Crystal; Space group; Case; experimental value; Functional; Result
In₂Te₃; Imm2; at a temperature of 300 K; In2Te3 (β, sphalerite, F-43m): thermal conductivity 0.695 W/(m K) (300 K, lattice part); r2SCAN+rVV10; "lattice thermal conductivity along the a axis 2.9 W/(m K); lattice thermal conductivity κl in the b direction 1.4 W/(m K); c-axis phonon thermal conductivity kph 1.2 W/(m K)"
ZnMnF₄; P2₁/c; at a temperature of 300 K; -; r2SCAN+U; "lattice thermal conductivity (kL) 5.5 W/(m K); lattice thermal conductivity κl in the absence of isotopic disorder 5.5 W/(m K); lattice thermal conductivity at a grain size of 100 nm 4.5 W/(m K); lattice thermal diffusivity 1.9 mm²/s; isochoric heat capacity per unit volume 2.94 MJ/(m³ K); specific-heat-weighted anharmonic phonon linewidth in percent of frequency 3.7"
Sr2NiSbO6; I4/m; at 300 K; -; r2SCAN+U; "lattice thermal conductivity along the a axis 3.8 W/(m K); lattice thermal conductivity κl in the b direction 3.8 W/(m K); c-axis phonon thermal conductivity kph 3.2 W/(m K)"
ZnRu₂O₆; P321; at a temperature of 600 K; -; DFT-r2SCAN; "lattice thermal conductivity (kL) 5.2 W/(m K); lattice thermal conductivity κl in the absence of isotopic disorder 5.3 W/(m K); lattice thermal conductivity at a grain size of 100 nm 3.8 W/(m K); lattice thermal diffusivity 1.4 mm²/s; isochoric heat capacity per unit volume 3.76 MJ/(m³ K); specific-heat-weighted anharmonic phonon linewidth in percent of frequency 3.6"
Ca2PdF6; Cmce; at 300 K; -; DFT-r2SCAN; "lattice thermal conductivity along the a axis 3.5 W/(m K); lattice thermal conductivity κl in the b direction 4.2 W/(m K); c-axis phonon thermal conductivity kph 4.1 W/(m K)"
BaCe₂O₄; Pnma; at a temperature of 300 K; -; r2SCAN+U; "lattice thermal conductivity along the a axis 1.9 W/(m K); lattice thermal conductivity κl in the b direction 4.1 W/(m K); c-axis phonon thermal conductivity kph 1.8 W/(m K)"
Ca₂NiTeO₆; P2₁/c; at a temperature of 600 K; -; r2SCAN+U; "lattice thermal conductivity along the a axis 2.9 W/(m K); lattice thermal conductivity κl in the b direction 2.8 W/(m K); c-axis phonon thermal conductivity kph 3.0 W/(m K)"
Ca5VO6; C2/m; at 600 K; -; r2SCAN+U; "lattice thermal conductivity along the a axis 8.5 W/(m K); lattice thermal conductivity κl in the b direction 8.2 W/(m K); c-axis phonon thermal conductivity kph 8.6 W/(m K)"
SmPO4; P6422; at 300 K; SmPO4 (P21/c): thermal conductivity 2.87 W/(m K) (polycrystal, 298 K, from thermal diffusivity); DFT-r2SCAN; "lattice thermal conductivity (kL) 4.4 W/(m K); lattice thermal conductivity κl in the absence of isotopic disorder 4.4 W/(m K); lattice thermal conductivity at a grain size of 100 nm 3.2 W/(m K); lattice thermal diffusivity 2.4 mm²/s; isochoric heat capacity per unit volume 1.86 MJ/(m³ K); specific-heat-weighted anharmonic phonon linewidth in percent of frequency 1.7"
MgCo3MnO8; C2; at 600 K; -; r2SCAN+U; "lattice thermal conductivity (kL) 10 W/(m K); lattice thermal conductivity κl in the absence of isotopic disorder 10 W/(m K); lattice thermal conductivity at a grain size of 100 nm 8.1 W/(m K); lattice thermal diffusivity 2.8 mm²/s; isochoric heat capacity per unit volume 3.66 MJ/(m³ K); specific-heat-weighted anharmonic phonon linewidth in percent of frequency 1.8"
AgCd₂GaS₄; I-42m; at a temperature of 300 K; -; DFT-r2SCAN; "lattice thermal conductivity (kL) 2.3 W/(m K); lattice thermal conductivity κl in the absence of isotopic disorder 2.3 W/(m K); lattice thermal conductivity at a grain size of 100 nm 1.3 W/(m K); lattice thermal diffusivity 1.4 mm²/s; isochoric heat capacity per unit volume 1.63 MJ/(m³ K); specific-heat-weighted anharmonic phonon linewidth in percent of frequency 2.1"
NbS₄; C2/c; at a temperature of 300 K; -; r2SCAN+rVV10; "lattice thermal conductivity (kL) 6.1 W/(m K); lattice thermal conductivity κl in the absence of isotopic disorder 6.1 W/(m K); lattice thermal conductivity at a grain size of 100 nm 4.1 W/(m K); lattice thermal diffusivity 3.9 mm²/s; isochoric heat capacity per unit volume 1.58 MJ/(m³ K); specific-heat-weighted anharmonic phonon linewidth in percent of frequency 0.95"